LDA run on CoRuAg in I4mm finished: V/N = 13.1 Å³/atom
r²SCAN+U run on Mg4Mn9O13 in R3m finished: V/N = 10.5 Å³/atom
r²SCAN+rVV10 run on ordered Hg0.5Zn0.5Se in Pmn2_1 finished: V/N = 25.5 Å³/atom
r²SCAN run on Hf2IrPd in Fm-3m finished: V/N = 17.7 Å³/atom
r²SCAN run on AuSc6Zn3 in P2_1/m finished: V/N = 20.1 Å³/atom
r²SCAN run on Pb2ScSbO6 in Pa-3 finished: V/N = 13.5 Å³/atom
r²SCAN run on 2H-elemental silicon, -2% biaxial strain in the (11-20) plane finished: V/N = 19.6 Å³/atom [experiment: unstrained Si (Fd-3m): volume 20.02 Å³/atom (298 K, diffraction)]
r²SCAN+rVV10 run on ZrCl3 in P63/mcm finished: V/N = 26.2 Å³/atom [experiment: ZrCl3 (C2/m): volume 40.84 Å³/atom (diffraction)]
r²SCAN run on NiPd2Zn in P4/mmm finished: V/N = 13.4 Å³/atom
PBEsol run on AlIn2NSb2 in P3m1 finished: V/N = 25.5 Å³/atom
r²SCAN run on Ca4Pb3Tl in P4/mmm finished: V/N = 29.8 Å³/atom
PBEsol run on MgNi3S4 in P-43m finished: V/N = 16.4 Å³/atom